LDA run on cadmium dichloride, two-dimensional (2D) nanosheet, 2L, θ = 180°, Cl atop Cd finished: binding energy of the two layers = 0.115 J/m²
r²SCAN+U run on CoThI6 in P-31c finished: density = 5.07 g/cm³, energy above competing phases = 17 meV/atom
r²SCAN run on CaIr2Ge2 in I4/mmm finished: share of sunlight that a flat surface absorbs = 51 %, plasmonic quality −ε1/ε2 at 633 nm = 0.00, reflectance at 633 nm = 45 %, transmittance of daylight through a film 10 nm thick = 31 %, contrast of the reflectance between polarisations at 633 nm = 13 points
r²SCAN+rVV10 run on Lu3(PO4)F6 in C222 finished: calculated band gap = 6.08 eV
r²SCAN+rVV10, from the Fermi surface run on Lu3Ni3Pb2 in Cmcm finished: mean plasma frequency = 4.06 eV
r²SCANh run on Ba2CaPoO6 in R-3 finished: calculated band gap = 3.29 eV
SCAN run on cubic indium monophosphide in F-43m, -1.5% uniaxial deformation along [111], cell otherwise fixed finished: energy relative to the unstrained cell = 3.128 meV/atom, uniaxial stress, positive in tension = -2.167 GPa
PET-OMat-S (machine-learned potential) run on Ca2VTaO6 in P4/mmm finished: bulk modulus = 164 GPa
PBEsol run on Sr4Cl7F in P-43m finished: density = 3.255 g/cm³, mean distance to the nearest neighbour = 2.910 Å, lattice constant a = 6.805 Å, mean distance from F to its 4 nearest neighbours = 2.833 Å, mean distance from Cl to its 4 nearest neighbours = 2.965 Å
HSE06 run on BaSrTi2N4 in P4mm finished: calculated band gap = 1.86 eV
PBEsol run on zincblende aluminium antimonide finished: volume = 29.2 Å³/atom; vs experiment: volume 28.86 Å³/atom (diffraction)
r²SCAN run on 3R β-cuprous thiocyanate finished: net magnetic moment = 0.00 μB/atom